Calculated properties

1. Al1 H6 Pr1 [R$\bar{3}$m]: r2SCAN hole effective mass in the ab plane 0.77 m0, hole eff. mass (c direction) 0.88 m0
2. Er2 Pb1 S4 [Pnma]: r2SCAN (remark: 4f levels left out) hull distance 0.0 meV per atom, theoretical density 6.59 g/cm^3, ΔE$_f$ with SOC -1.876 eV atom⁻¹ [experimental value: Er2 Pb1 S4 (orthorhombic, Cmc21): density 6.616 g/cm³ (X-ray density)]
3. Nb7 S8 [P3m1]: r2SCAN imaginary part of the interband dielectric function at 0.5 eV 70, imaginary part of the interband dielectric function at 0.75 eV 46, imaginary part of the interband dielectric function at 1 eV 26, imaginary part of the interband dielectric function at 1.25 eV 18, imaginary part of the interband dielectric function at 1.5 eV 19, imaginary part of the interband dielectric function at 2 eV 17
4. C$_5$H$_4$CuN$_3$O [Pnma]: r2SCAN+rVV10 elastic modulus c$_{44}$ 11.0 GPa, elastic modulus c$_{55}$ 3.9 GPa, elastic modulus c$_{66}$ 3.7 GPa
5. marcasite-type iron diphosphide [Pnnm], point defect Se$_{P}$, growth conditions giving the lowest defect formation energy: r2SCAN with HSE06 band edges (remark: further charges may be stable) defect formation energy at the valence band maximum (q = +1) -0.46 eV
6. Bi12 O20 Sn1 [I23], point defect N$_{O}$, Wyckoff 8c, x = 0.39, y = 0.39, z = 0.39: r2SCAN with HSE06 band edges (remark: further charges may be stable) zero-phonon transition energy for electron capture by the q = 0 defect 2.36 eV, relaxation energy for electron capture in charge state 0 0.76 eV, mean phonon energy ħω for electron capture at q = 0 44 meV, S (Huang–Rhys, lower bound) for e⁻ capture at q = 0 17.4, classical barrier for electron capture by multiphonon emission at a center of charge 0 0.85 eV, photoluminescence peak energy for radiative recombination of a conduction-band electron with the defect in charge state 0 1.61 eV
7. Cr1 Ru3 Ti4 [P4/mmm]: r2SCAN (remark: metallic, and in good metals electrons carry most of the heat) B/G 1.87, longitudinal speed of sound 6.54 km s⁻¹, v$_t$ 3.65 km s⁻¹, average sound velocity 4.06 km s⁻¹, Debye temperature T$_D$ 497 K, minimum lattice thermal conductivity 1.3 W m-1 K-1
8. stillwellite-type BaBAsO$_5$, (11$\bar{2}$0) facet, terminated by half a layer of O, with BaAs (out of BaBAs), 2 O and 2 B beneath, from the bulk band edges: HSE06 surface ionisation energy 8.06 eV
9. Br5 Hg1 K2 Tl1 [Cmc2$_1$]: r2SCAN+rVV10 d$_{NN}$(Hg–Br) 2.68 angstrom, d$_{NN}$(Tl–Br) 3.11 angstrom, d$_{NN}$(K–Br) 3.18 angstrom
10. zinc-blende zinc telluride (110) contacted by tetragonal Nb$_3$B$_2$(100): r2SCAN+rVV10 with HSE06 band edges (remark: this method failed a lab check: a barrier's change between two metals on one substrate) Schottky barrier height for electrons 0.79 eV, Schottky barrier height for holes 1.25 eV
11. NiRhPdPt [I-4m2]: r2SCAN formation enthalpy -0.01 eV atom⁻¹
12. Ba2MgGa2P4 [C2/m]: r2SCAN+SOC (remark: The undoped crystal's own electrons and holes change the coefficient by 10 μV/K or more up to 10¹⁹ per cm³ at 600 K and up to 10²⁰ at 900 K, and the second set's often at heavier doping and lower temperature too. Those values, of which some even have their sign reversed, hang on the gap, and on giving electrons and holes the same relaxation time. r2SCAN usually makes a gap too narrow. HSE06 gives these bands a gap of 0.91 eV) intrinsic conductivity per unit relaxation time (σ/τ) at T = 300 K 0.00015 ×10¹⁸ per Ω m s, intrinsic conductivity per unit relaxation time (σ/τ) at T = 600 K 0.086 ×10¹⁸ per Ω m s, intrinsic conductivity per unit relaxation time (σ/τ) at T = 900 K 0.86 ×10¹⁸ per Ω m s
13. amorphous Si2N2O, Bi on Si's site, mean over sites: HSE06 (remark: this method failed its lab check in oxides; a learned potential made the glass) (+/0) defect level above the top of the valence band 1.29 eV, (+/0) defect level below the bottom of the conduction band 3.39 eV, (0/-) defect level above the top of the valence band 1.05 eV, (0/-) defect level below the bottom of the conduction band 3.64 eV, (-/2-) defect level above the top of the valence band 4.12 eV, (-/2-) defect level below the bottom of the conduction band 0.57 eV
14. Mo2 S2 Se1 Te1 [Cm], +2% (100) biaxial strain: r2SCAN+D3(BJ) lowest optical phonon frequency at Γ (imaginary shown as negative) 105.8 cm^-1
15. ZrSe2 on HfSeS: r2SCAN+rVV10 with HSE06 band edges CBM of ZrSe$_2$ relative to HfSeS -0.179 eV
16. CsCl-type PrCd(100)/tetragonal niobium phosphide (001) stack: r2SCAN+rVV10 shortest interatomic distance across the interface 3.07 angstrom
17. Cu7 Ni3 [C2/m], (010) facet, film 5.3 angstroms in thickness: LDA N(E) within ~0.2 eV of E$_F$ 1.078 states/eV per atom
18. Pb$_2$Sb$_2$O$_7$ (lead antimonate) [Ima2]: r2SCAN high-frequency dielectric constant ε$_∞$ 4.97, ionic permittivity 19.2, optical refractive index 2.23, birefringence 0.027, electronic zero-frequency reflectivity R(0) 0.145, clamped-ion polarisability 21.1 Å³ per formula unit
19. (HNO3)(XeF2) [Pnma]: r2SCAN+rVV10 mean vibrational wavenumber of the Xe sublattice 109 cm^-1, mean vibrational wavenumber of the N sublattice 924 cm^-1, mean vibrational wavenumber of the H sublattice 1722 cm^-1, mean vibrational wavenumber of the O sublattice 475 cm^-1, mean vibrational wavenumber of the F sublattice 258 cm^-1
20. CuAlBr$_4$ (copper(I) tetrabromoaluminate) [I$\bar{4}$]: PET-OMat-S (machine-learned potential) atomic volume 32.2 Å³/atom [experimental value: CuAlBr4 (P-42c): volume 29.04 Å³/atom (293 K, diffraction)]
21. Pb2 Sr1 Te3 [P$\bar{3}$m1]: HSE06 Debye temperature from elastic constants 185.8 K
22. Hf2 N4 Ti1 Zr1 [P$\bar{6}$m2]: PBEsol atomic volume 11.0 Å³/atom
23. Au1 Hf3 Pt2 Zn3 [P$\bar{6}$2m]: r2SCAN Zn 3d PDOS per atom integrated over occupied states 9.9, occupied Zn 3d band centre relative to E$_F$ -7.44 eV
24. Fe(IO$_3$)$_3$ (iron(III) iodate) [P6$_3$], absolute temperature 600 K: r2SCAN lattice component of thermal conductivity (κ$_l$) 0.96 W m-1 K-1, κ$_L$ (isotopically pure) 0.96 W m-1 K-1, lattice thermal conductivity at a crystallite size of 100 nm 0.89 W m-1 K-1, thermal diffusivity due to phonons 0.38 mm²/s, C$_V$/V 2.54 MJ/(m³ K), anharmonic phonon linewidth as a percentage of phonon frequency (weighted by heat capacity) 6.1
25. C$_{12}$H$_{17}$ClN$_4$O [P$\bar{1}$]: r2SCAN+rVV10 rate of change of the band gap with pressure -111 meV/GPa, calculated band gap volume deformation potential 1.24 eV, calculated derivative of the smallest direct gap with respect to ln V 1.05 eV, B 11.2 GPa
26. Cm2TeI2 [R-3m]: r2SCAN+rVV10 atomic volume 35.1 Å³/atom
27. Al1 Bi1 O3 [Pcca]: r2SCAN high-frequency dielectric constant ε$_∞$ 4.37, ionic permittivity 21.1, optical refractive index 2.09, birefringence 0.101, electronic zero-frequency reflectivity R(0) 0.125, clamped-ion polarisability 8.43 Å³ per formula unit
28. Tl3Mg2PaS6 [C2/m]: r2SCAN r²SCAN bandgap excluding SOC 1.68 eV
29. La4Ti3O12 [R-3]: r2SCAN O 2p PDOS per atom integrated over occupied states 4.8, DOS-weighted average of E − E$_{VBM}$ over occupied O 2p states -1.89 eV
30. YScO3 [R32]: DD-RSH-CAM calculated E$_g$ (direct) 7.676 eV
31. Ge [P43212], +2.25% shear strain between [110] and [001]: PBEsol lowest optical phonon frequency at Γ (imaginary shown as negative) 49.05 cm^-1
32. Se [C2/m], at 4 GPa: HSE06+D3(BJ) (remark: without LO-TO splitting) ω$_{max}$(Γ) 228 cm^-1 [experimental value: Se (trigonal, P3121) at ambient pressure: highest zone-centre phonon 29.5 meV (A1 mode, Raman)]